DFT results

When TmIrSn in P-62m is calculated with r2SCAN, the avg. Bader charge (Tm) is 1.64 e, the avg. Bader charge (Ir) is -1.78 e and the avg. Bader charge (Sn) is 0.13 e. When amorphous LaAlO3 is calculated with r²SCAN+rVV10 (remark: a learned potential made the glass; this method failed its lab check; its conductivities tend to be low), the harmonic (Allen-Feldman) thermal conductivity at 600 K is 0.895 W/mK. When Y<sub>3</sub>Mg<sub>2</sub>TiS<sub>8</sub> in R-3m is calculated with r2SCAN, the rms displacement of Y along c at 298 K is 0.101 angstrom, the u<sub>rms</sub> of Y perpendicular to c at 298 K is 0.096 angstrom, the rms displacement of Mg along c at 298 K is 0.098 angstrom, the u<sub>rms</sub> of Mg perpendicular to c at 298 K is 0.106 angstrom, the rms displacement of Ti along c at 298 K is 0.090 angstrom and the u<sub>rms</sub> of Ti perpendicular to c at 298 K is 0.097 angstrom. We ran r2SCAN on Y<sub>2</sub>CuAuSn<sub>2</sub> in Pm and found that its Cu–Sn nearest-neighbor distance is 2.75 angstrom, its Y–Cu nearest-neighbor distance is 2.80 angstrom and its Au–Sn nearest-neighbor distance is 2.85 angstrom. We ran r2SCAN on Ce<sub>2</sub>H<sub>2</sub>TeSe in P-3m1 and found that its V<sub>zz</sub>(H) is -0.35 ×10²¹ V/m², its (V<sub>xx</sub> − V<sub>yy</sub>)/V<sub>zz</sub> at the H site is 0.00, its unsigned quadrupole coupling constant (QCC) of H is 0.024 MHz, its highest nuclear quadrupole resonance frequency of hydrogen is 0.018 MHz, its V<sub>zz</sub>(Te) is 7.69 ×10²¹ V/m² and its (V<sub>xx</sub> − V<sub>yy</sub>)/V<sub>zz</sub> at the Te site is 0.00. When Rb<sub>3</sub>La<sub>2</sub>CeO<sub>6</sub> in C2/m is calculated with r²SCAN+U shifted to the HSE06 gap, the calculated excess of the optical onset over the energy gap is 0.75 eV, the lowest photon energy with direct absorption coefficient α<sub>dir</sub> ≥ 10 μm⁻¹ is 5.94 eV, the α<sub>dir</sub>(589 nm) is 0.00 per μm and the η<sub>max</sub> of an ideal 0.5 μm thick solar cell (direct transitions only) is 6.7 %. When Ba<sub>6</sub>BiSe<sub>2</sub>At<sub>3</sub> in C2/m is calculated with r²SCAN+rVV10, the DOS at E<sub>F</sub> is 0.44 per eV per atom. When RaAg<sub>2</sub>O<sub>4</sub> in I4<sub>1</sub>/a is calculated with r2SCAN, the convex hull distance ΔE<sub>hull</sub> is 0.0 meV/atom, the atomisation energy per atom is 3.67 eV atom⁻¹, the D<sub>calc</sub> is 7.59 g cm⁻³ and the heat of formation with spin-orbit effects included is -1.022 eV atom⁻¹. When the B<sub>Ge</sub>–V<sub>Ge</sub> center in zinc-blende Si<sub>0.5</sub>Ge<sub>0.5</sub> (ordered alloy) is calculated with HSE06 (remark: B_Ge–v_Ge(-2) can rearrange into a lower defect; v_Ge(-1) can rearrange into a lower defect), the E<sub>b</sub> ((B<sub>Ge</sub>–V<sub>Ge</sub>)<sup>-2</sup> formed from B<sub>Ge</sub><sup>-1</sup> + V<sub>Ge</sub><sup>-1</sup>, energy released on pairing) is -0.11 eV. When Gd<sub>2</sub>Re<sub>2</sub>C<sub>3</sub> in C2/m is calculated with r2SCAN, the Gd-site μ<sub>spin</sub> magnitude (incl. SOC) is 6.92 μB. When CuReF<sub>6</sub> in P-1 is calculated with r²SCAN shifted to the HSE06 gap, the calculated excess of the optical onset over the energy gap is 0.03 eV, the lowest photon energy with direct absorption coefficient α<sub>dir</sub> ≥ 10 μm⁻¹ is 2.28 eV, the α<sub>dir</sub>(589 nm) is 0.00 per μm and the η<sub>max</sub> of an ideal 0.5 μm thick solar cell (direct transitions only) is 17.1 %. We ran r2SCAN on YAgMo<sub>2</sub>O<sub>8</sub> in P-1 and found that its Mo–O nearest-neighbor distance is 1.75 angstrom, its Ag–O nearest-neighbor distance is 2.27 angstrom and its Y–O nearest-neighbor distance is 2.28 angstrom. When CuPdSe<sub>2</sub> in P-1 is calculated with r2SCAN, the Im ε<sub>inter</sub> at ħω = 3 eV is 7.5 and the Im ε<sub>inter</sub> at ħω = 5 eV is 6.7. We ran r2SCAN on MgCu<sub>2</sub>Au<sub>6</sub> in C2/m and found that its Im ε<sub>inter</sub> at ħω = 0.5 eV is 105, its Im ε<sub>inter</sub> at ħω = 0.75 eV is 63, its Im ε<sub>inter</sub> at ħω = 1 eV is 32, its Im ε<sub>inter</sub> at ħω = 1.25 eV is 15, its Im ε<sub>inter</sub> at ħω = 1.5 eV is 7.8 and its Im ε<sub>inter</sub> at ħω = 2 eV is 4.9. When Ba3AuIn3Ge2 in P-62m is calculated with r2SCAN, the ω<sub>p</sub> is 2.43 eV, the Fermi velocity v<sub>F</sub> (rms) is 4.37 ×10⁵ m/s, the resistivity–mean free path product (ρλ) is 41.7 ×10⁻¹⁶ Ω m², the minimum plasma energy ħω_p is 2.10 eV, the largest principal plasma frequency is 2.99 eV and the resistivity–mean free path product along the best axis is 30.0 ×10⁻¹⁶ Ω m². In the lab, unstrained MgV2O6 (C2/m) shows a highest zone-centre phonon of 925 cm⁻¹ (powder, Raman). We ran HSE06 on MgV2O6 in C2/m (-0.8% biaxial strain in the (010) plane) (remark: without LO-TO splitting) and found that its highest Γ-point phonon frequency is 1061 cm^-1. We ran r2SCAN on the (0 0 1) face of BaIr<sub>2</sub>P<sub>2</sub> in I4/mmm (terminated by a half layer of Ba over P) and found that its isotropic part of the surface stress tensor (positive for tension) is 0.8 N/m. When L21 LaAu<sub>2</sub>In is calculated with r2SCAN, the C11 is 110 GPa, the C12 is 69.9 GPa and the C44 is 7.2 GPa. When TiTaS<sub>4</sub> in C2/m is calculated with r²SCAN+rVV10, the C44 is 55.0 GPa, the C55 is 35.4 GPa, the C66 is 29.6 GPa, the C15 is -6.7 GPa, the C25 is -12.0 GPa and the C35 is -42.9 GPa. When the junction between Sn<sub>0.09375</sub>Si<sub>0.90625</sub> and Ge<sub>0.53125</sub>Si<sub>0.46875</sub>, (110) orientation, at the in-plane lattice constant of Si<sub>0.75</sub>Ge<sub>0.25</sub> is calculated with HSE06 + SOC, the calculated energy gap of Ge0.53125Si0.46875 is 0.836 eV. We ran r²SCAN+rVV10 on C2/m Y2Si2O7(010) on C2/c GdNbO4(110) and found that its work of separation W<sub>sep</sub> is 2.26 J m-2, its shortest nearest-neighbour distance across the interface is 2.23 angstrom and its interface dipole potential step ΔV is -0.05 eV. We ran r²SCAN+U+rVV10 on CdMnCl6 in R-3m and found that its formation energy per atom is -1.00 eV atom⁻¹. When BaSrBiSbO<sub>6</sub> in R3 is calculated with HSE06, the calculated VBM–CBM gap is 3.10 eV. When electron carriers in LiCa<sub>4</sub>B<sub>3</sub>N<sub>6</sub> in Im-3m is calculated with r²SCAN + SOC, the peak relaxation-time-normalized power factor at 300 K is 2.6 ×10¹⁰ W/(m K² s), the peak relaxation-time-normalized power factor at 600 K is 7.2 ×10¹⁰ W/(m K² s) and the peak relaxation-time-normalized power factor at 900 K is 13 ×10¹⁰ W/(m K² s).